Crystal & Symmetry & System & Method & Remark & Result & measured \\
\hline
monoclinic ZnAl$_2$Se$_2$S$_2$ & C2 & mobile holes (h⁺) & r²SCAN with spin–orbit coupling & - & highest power factor over relaxation time (300 K) 22 ×10¹⁰ W/(m K² s); highest power factor over relaxation time (600 K) 39 ×10¹⁰ W/(m K² s); highest power factor over relaxation time (900 K) 48 ×10¹⁰ W/(m K² s) & - \\
triclinic Zn$_2$V$_3$O$_8$ & P1 & - & r²SCAN+U & - & vibrational free energy (50 K) 71 meV/atom; vibrational free energy (100 K) 70 meV/atom; vibrational free energy (200 K) 62 meV/atom; vibrational free energy (298 K) 47 meV/atom; vibrational free energy (600 K) -33 meV/atom; vibrational free energy (1000 K) -195 meV/atom & - \\
orthorhombic In$_5$AlAs$_4$Sb$_2$ & Pmm2 & - & r²SCAN & - & lattice constant a 4.370 Å; lattice constant b 13.16 Å; lattice constant c 6.181 Å; density 5.347 g/cm³; mean distance to the nearest neighbour 2.631 Å; shortest distance from Al to its first shell of neighbours 2.535 Å & - \\
tetragonal Pd$_2$ThO$_4$ & I4$_1$/a & - & r²SCAN & - & energy of formation -2.07 eV per atom & - \\
half-Heusler NbRhSn & - & - & r²SCAN & - & mean phonon frequency (Nb) 185 cm-1; mean phonon frequency (Rh) 182 cm-1; mean phonon frequency (Sn) 154 cm-1 & - \\
Sc5S2 & C2/c & - & r²SCAN & - & plasma frequency 1.69 eV; rms Fermi velocity 1.62 ×10⁵ m/s; resistivity times mean free path 30.5 ×10⁻¹⁶ Ω m²; lowest plasma frequency 1.28 eV; highest plasma frequency 2.25 eV; resistivity times mean free path along best axis 17.9 ×10⁻¹⁶ Ω m² & - \\
CsICl2 & R-3m & electrons & r²SCAN with spin–orbit coupling & - & Seebeck coefficient at 600 K (doping 1e+18 per cm³) -771 μV/K; Seebeck coefficient at 600 K (doping 1e+19 per cm³) -573 μV/K; Seebeck coefficient at 600 K (doping 1e+20 per cm³) -376 μV/K; Seebeck coefficient at 600 K (doping 1e+21 per cm³) -188 μV/K & - \\
tetragonal Cs$_2$YbCl$_4$ & I4/mmm & (001) biaxial strain, ε = +0.75% & LDA & - & lowest optical phonon at the zone centre (negative if imaginary) 40.32 cm⁻¹ & - \\
cubic IrAgCuAl & F$\bar{4}$3m & cell parameters taken from IrPdCuAl & r²SCAN+SOC & - & calculated band gap 0.00 eV & - \\
monoclinic Mn$_3$O$_4$F$_2$ & C2/m & - & r²SCAN+U & - & energy above hull 40 meV/atom; density 4.80 g/cm³ & - \\
CsSbO2 & C2/c & - & diffusion Monte Carlo on cohesion (with LDA's fixed nodes, against r²SCAN) & - & correction by diffusion Monte Carlo to the cohesive energy 0.03 eV per atom & - \\
Ca2Rh4AuSb3 & P-4m2 & - & r²SCAN & - & unscreened plasma energy of free electrons 3.68 eV; least unscreened plasma energy over polarisations 3.35 eV; lowest plasmon 13.77 eV; plasmonic quality −ε1/ε2 at 633 nm 0.23; sunlight absorbed by an opaque piece 42 %; daylight through a 10 nm film 33 % & - \\
HfPdSb & Pnma & (010) surface, 10.9 Å film & r²SCAN & - & work function 4.19 eV & - \\
cubic InP (100)/monoclinic Sb$_2$AsS$_2$ (20$\bar{1}$) heterostructure & - & - & r²SCAN+rVV10 with HSE06 band edges & - & valence offset (film less substrate) -0.32 eV; conduction offset (film less substrate) 0.45 eV & - \\
Fe4CoGe2 & R-3m & - & r²SCAN & - & reflectance (450 nm) 50 %; reflectance (550 nm) 55 %; reflectance (633 nm) 57 %; reflectance (650 nm) 57 % & - \\
cubic La$_4$MnGa$_{12}$ & Im$\bar{3}$m & - & r²SCAN & - & states at the Fermi level per eV per atom of its element (La 5d) 0.47; states at the Fermi level per eV per atom of its element (La 4f) 0.098; states at the Fermi level per eV per atom of its element (Mn 3d) 0.64; states at the Fermi level per eV per atom of its element (Ga 4s) 0.053; states at the Fermi level per eV per atom of its element (Ga 4p) 0.26 & - \\
orthorhombic La$_2$IrO$_6$ & P2$_1$2$_1$2$_1$ & - & r²SCAN & - & largest atomic moment 1.10 μB; magnetisation 0.00 T; lead of parallel spins over the best other order -17 meV per magnetic atom & - \\
NdPdSn & Pnma & - & r²SCAN & - & bulk modulus 91 GPa & - \\
tetragonal ordered ZrSi$_{0.5}$Ge$_{0.5}$O$_4$ & I$\bar{4}$m2 & - & PBEsol & - & bulk modulus 214 GPa & - \\
Pb15TiO17 & Pmm2 & - & r²SCAN and r²SCAN+rVV10 & - & highest polar longitudinal frequency 791 cm-1 & - \\
cubic silver molybdate & - & - & HSEsol & without LO-TO splitting & top optical phonon 921 cm⁻¹ & highest zone-centre phonon 872 cm⁻¹ (powder, 295 K, micro-Raman) \\
hexagonal Li$_{10}$N$_3$I & P$\bar{6}$m2 & - & HSE06 & - & calculated band gap 2.44 eV & - \\
tetragonal iron digermanide & I4/mcm & - & PBEsol & in its own antiferromagnetic order & net moment 0.00 μB per atom & - \\
trigonal SrCd(SO$_4$)$_2$ & P$\bar{3}$ & - & r²SCAN & - & energy of formation -1.94 eV per atom & - \\